DFT results

At the GW (G0W0 from PBE) level, hexagonal diamond Si (P63/mmc, hexagonal) (pressurized to 4 GPa) shows a calculated bandgap energy of 0.82 eV. Experiment gives Si (4-layer polytype, P63/mmc) at ambient pressure a band gap of 1.2 eV (optical transmission).